At the HSE03 level, TaS [I4₁md, No. 109] (remark: without LO-TO splitting) shows a highest zone-center phonon of 393 cm-1.
At the DFT-r2SCAN level, Mg₃BeTe₄ [Cm, No. 8] shows a mean electronic relative permittivity of 5.436 and a long-wavelength refractive index (mean over directions) of 2.332.
At the HSE06 + spin-orbit coupling level, electron transport in weberite-type InMgAg₂F₇ shows a Seebeck coefficient at 900 K (doping 1e+18 per cm³) of -554 μV/K, a Seebeck coefficient at 900 K (doping 1e+19 per cm³) of -358 μV/K and a Seebeck coefficient at 900 K (doping 1e+20 per cm³) of -172 μV/K.
At the MACE-MPA-0 (machine-learned potential) level, NiFeCu₂Zr₈ [P422, No. 89] shows a volume of 19 Å³/atom.
According to DFT-r2SCAN, the (011) surface of Mg6GaGe2 [Immm] (ending in Mg over Ge, Mg, Mg and Ga) has a surface energy of 1.1 J/m2.
According to DFT-r2SCAN, AlB2-type TiB2 [P6/mmm] has a volume of 9 Å³/atom. Measurements on it find a volume of 8.55 Å³/atom (diffraction).
At the DFT-r2SCAN level, TiRu₂Ge [P4/mmm, No. 123] shows a shear modulus of 121 GPa, a Young's modulus of 311 GPa, a Poisson ratio of 0.29, a density of 9.71 g/cm³, a hydrostatic bulk modulus of 244 GPa and a universal anisotropy index of 0.12.
According to DFT-r2SCAN, Fe₄VHf₅ [P4/mmm, No. 123] has a mean Bader basin volume (Hf) of 14.7 Å³, a mean Bader basin volume (V) of 17.4 Å³ and a mean Bader basin volume (Fe) of 17.5 Å³.
At the RPA@r2SCAN level, Ni₂W [I4/mmm, No. 139] shows a formation energy of 0.1 eV/atom.
According to DFT-r2SCAN, MoW₆Ta₃ [P4/mmm, No. 123] has a bulk modulus of 281 GPa.
At the r2SCAN+rVV10 level, UPb₂Na₂Se₆ [C2/m, No. 12] shows an electrons per atom (filled shells, Pb 6s) of 1.9, a band centre from the valence band top (filled shells, Pb 6s) of -6.69 eV, an electrons per atom (filled shells, Pb 6p) of 1.6, an electrons per atom (filled shells, U 6d) of 2.9, an electrons per atom (filled shells, U 5f) of 2.8 and a band centre from the valence band top (filled shells, U 5f) of -1.05 eV.
At the r2SCAN+U level, the (100) surface plane of SrFe₃P₄O₁₄ [P2₁/c, No. 14] (outermost layer half a plane of FeO₂, subsurface O, from the bulk band edges) shows a surface electron affinity of 3.1 eV.
According to Boltzmann equation in PET-MAD, on a structure that the potential relaxed and DFT didn't, Sn₂AgLiSi₃As₆ [I222, No. 23] (temperature: 300) has a share of the lattice thermal conductivity that is tunnelling between modes at 300 K by the Boltzmann equation in a learned potential of 10.43 %, a share of the heat-carrying phonons' scattering that is by four-phonon collisions at 300 K by the Boltzmann equation in a learned potential of 8.9 %, a free path beyond which half of the heat is carried at 300 K by the Boltzmann equation in a learned potential of 32.0 nm, a lattice thermal conductivity along a at 300 K by the Boltzmann equation in a learned potential of 1.27 W/(m K), a lattice thermal conductivity along b at 300 K by the Boltzmann equation in a learned potential of 1.48 W/(m K) and a lattice thermal conductivity along c at 300 K by the Boltzmann equation in a learned potential of 1.57 W/(m K).
At the r2SCAN + spin-orbit coupling level, electron transport in RhLa₃O₆ [R3̄, No. 148] (remark: The electrons are so heavy that they may hop rather than move in bands, which the calculation assumes) shows a Seebeck coefficient at 900 K (doping 1e+18 per cm³) of -812 μV/K, a Seebeck coefficient at 900 K (doping 1e+19 per cm³) of -619 μV/K, a Seebeck coefficient at 900 K (doping 1e+20 per cm³) of -420 μV/K and a Seebeck coefficient at 900 K (doping 1e+21 per cm³) of -216 μV/K.
According to DFT-r2SCAN, TiAl₄O₈ [C2/m, No. 12] (for T = 600 K) has a frequency below which heat is carried in 100 nm grains (50%) of 176 cm-1 and a frequency below which heat is carried in 100 nm grains (90%) of 454 cm-1.
At the DFT-HSE06 level, Mn₂Sr₃O₆ [I4/mmm, No. 139] shows a calculated band gap of 2.6 eV.